Simulation summary

- LiNbF6 (R-3): r2SCAN+rVV10 volume per atom 12.3 Å3/atom
- Ca2PdN2 (Immm): HSEsol volume per atom 14.1 Å3/atom
- NiAuCrS3 (P3m1): r2SCAN volume per atom 17.4 Å3/atom
- ZrMoN (P3m1): PBEsol volume per atom 13.8 Å3/atom
- radium bismuth nitride (Ra₃BiN) (Pm-3m): r2SCAN+rVV10 volume per atom 36.9 Å3/atom
- cesium auride (CsAu) (Fm-3m): r2SCAN+rVV10 volume per atom 45.4 Å3/atom; vs measured: CsAu (Pm-3m): volume 38.60 Å³/atom (293 K, diffraction)
- GeScBiTe₄ (I-4m2): LDA volume per atom 29.7 Å3/atom
- Ba₂Au₂Te₂S (R-3m): PBE volume per atom 33.5 Å3/atom
- barium aluminum silicide (BaAlSi) (P-6m2), -1.5% biaxial strain in the (0001) plane: r2SCAN volume per atom 27.2 Å3/atom
- cubic rubidium selenide: PBE volume per atom 44.6 Å3/atom; vs measured: volume 42.97 Å³/atom (diffraction)
- thallium bismuth selenide (TlBiSe₂) (R-3m): LDA volume per atom 27.6 Å3/atom
- BaIn2As2 (P63/mmc): r2SCAN volume per atom 30.3 Å3/atom